ceria (CeO2) (space group Fm-3m) (-1% biaxial strain in the (001) plane) was studied in r2SCAN, where its lowest Γ-point phonon frequency excluding acoustic modes (imaginary reported as negative) equals 281.8 cm⁻¹.
Within MACE-MPA-0+D3(BJ) (machine-learned potential), parascandolaite (potassium magnesium trifluoride) is found to have a lowest Γ-point phonon frequency excluding acoustic modes (imaginary reported as negative) of 160.1 cm⁻¹.
WC-type NbN (space group P-6m2) (+2% biaxial strain in the (11-20) plane, other dimensions held) was studied in PBEsol, where its lowest Γ-point phonon frequency excluding acoustic modes (imaginary reported as negative) equals 486.2 cm⁻¹.
A sheet of germanium(II) oxide (GeO) (lattice fixed to that of NiO) was studied in PBE, where its lowest Γ-point phonon frequency excluding acoustic modes (imaginary reported as negative) equals -40.24 cm⁻¹.
W2RuPt (space group Pmm2) was studied in r2SCAN, where its lowest Γ-point phonon frequency excluding acoustic modes (imaginary reported as negative) equals 76.49 cm⁻¹.
HfNbCN (space group P3m1) was studied in PET-MAD-S 1.6 (machine-learned potential), where its lowest Γ-point phonon frequency excluding acoustic modes (imaginary reported as negative) equals 156.5 cm⁻¹.
Within LDA, NiCuAl (space group P3m1) is found to have a lowest Γ-point phonon frequency excluding acoustic modes (imaginary reported as negative) of 113.5 cm⁻¹.
Within CHGNet 0.3.0 (machine-learned potential), AuGa2 (space group Fm-3m) (ε_[001] = +1.2%, uniaxial) is found to have a lowest Γ-point phonon frequency excluding acoustic modes (imaginary reported as negative) of 43.77 cm⁻¹.
Within GFN1-xTB (tight binding), Al3PAs2 (space group P3m1) is found to have a lowest Γ-point phonon frequency excluding acoustic modes (imaginary reported as negative) of 45.71 cm⁻¹.
Within PBEsol, sodium bromide (NaBr) (space group Cmcm) is found to have a lowest Γ-point phonon frequency excluding acoustic modes (imaginary reported as negative) of 31.13 cm⁻¹.
HfZr3N4 (space group I4/mmm) was studied in r2SCAN, where its lowest Γ-point phonon frequency excluding acoustic modes (imaginary reported as negative) equals 122.8 cm⁻¹.
Within PW91, LiGa2 (space group Fm-3m) is found to have a lowest Γ-point phonon frequency excluding acoustic modes (imaginary reported as negative) of 101.5 cm⁻¹.
CdPbS2 (space group P-4m2) was studied in PBEsol, where its lowest Γ-point phonon frequency excluding acoustic modes (imaginary reported as negative) equals 35.51 cm⁻¹.
Zn2HgSeTe2 (space group I-4m2) was studied in Stillinger-Weber (force field), where its lowest Γ-point phonon frequency excluding acoustic modes (imaginary reported as negative) equals 58.97 cm⁻¹.
SrMg2Sb2 (space group P-3m1) was studied in PBEsol, where its lowest Γ-point phonon frequency excluding acoustic modes (imaginary reported as negative) equals 74.53 cm⁻¹, its average lattice thermal conductivity at 300 K equals 6.347 W m-1 K-1, its κL perpendicular to c at 300 K equals 6.460 W m-1 K-1, its κL,c(300 K) equals 6.119 W m-1 K-1 and its direction-averaged lattice contribution to the thermal conductivity at 300 K with every element isotopically pure equals 6.446 W m-1 K-1.
cubic BaSnO3 (space group Pm-3m) was studied in PET-OMAD-S (machine-learned potential), where its lowest Γ-point phonon frequency excluding acoustic modes (imaginary reported as negative) equals 120.0 cm⁻¹.
Within PBE+D3(BJ), AgLiClBr (space group P3m1) (+3% (10-10) biaxial strain) is found to have a lowest Γ-point phonon frequency excluding acoustic modes (imaginary reported as negative) of 28.19 cm⁻¹.
Within PBEsol, NaSrP (space group P-62m) is found to have a lowest Γ-point phonon frequency excluding acoustic modes (imaginary reported as negative) of 90.37 cm⁻¹, an average lattice thermal conductivity at 300 K of 2.790 W m-1 K-1, a κL perpendicular to c at 300 K of 2.595 W m-1 K-1, a κL,c(300 K) of 3.180 W m-1 K-1 and a direction-averaged lattice contribution to the thermal conductivity at 300 K with every element isotopically pure of 2.793 W m-1 K-1.
YLuSe2F2 (space group R-3m) was studied in PBE, where its lowest Γ-point phonon frequency excluding acoustic modes (imaginary reported as negative) equals 41.62 cm⁻¹ and its one-third of the trace of the high-frequency dielectric tensor equals 5.589.
When unstrained Ga0.5Al0.5As (alloy, F-43m) is measured, the thermal conductivity is 11 W/(m K) (alloy). Within PBEsol, CuAu-I Ga0.5Al0.5As (+1.2% (110) biaxial strain) is found to have a lowest Γ-point phonon frequency excluding acoustic modes (imaginary reported as negative) of 82.21 cm⁻¹, an average lattice thermal conductivity at 300 K of 34.34 W m-1 K-1, a κL perpendicular to c at 300 K of 35.80 W m-1 K-1, a κL,c(300 K) of 31.41 W m-1 K-1 and a direction-averaged lattice contribution to the thermal conductivity at 300 K with every element isotopically pure of 34.78 W m-1 K-1.
Within PBE, zinc germanium dinitride (ZnGeN2) (space group R-3m) is found to have a lowest Γ-point phonon frequency excluding acoustic modes (imaginary reported as negative) of 119.1 cm⁻¹.
Within PBEsol, TiTaGe2 (space group P4mm) is found to have a lowest Γ-point phonon frequency excluding acoustic modes (imaginary reported as negative) of 124.2 cm⁻¹, a phonon-limited in-plane resistivity ρab at 300 K of 14.55 μΩ cm, a phonon-limited resistivity along the c axis at 300 K of 32.79 μΩ cm, a λ of 0.443 and a 300 K electron mean free path of 5.891 nm.
Cd5S2Se2Te (space group I-4m2) was studied in PBE, where its lowest Γ-point phonon frequency excluding acoustic modes (imaginary reported as negative) equals 27.07 cm⁻¹.
Measurements on LiAlO2 (P41212) at ambient pressure find a thermal conductivity of 13.5 W/(m K) (300 K, experimental value quoted from Ortiz et al.). alpha-LiAlO2 (space group R-3m) (at 4.5 GPa) was studied in PBEsol, where its lowest Γ-point phonon frequency excluding acoustic modes (imaginary reported as negative) equals 279.1 cm⁻¹, its average lattice thermal conductivity at 300 K equals 29.32 W m-1 K-1, its κL perpendicular to c at 300 K equals 37.99 W m-1 K-1, its κL,c(300 K) equals 11.98 W m-1 K-1 and its direction-averaged lattice contribution to the thermal conductivity at 300 K with every element isotopically pure equals 30.82 W m-1 K-1.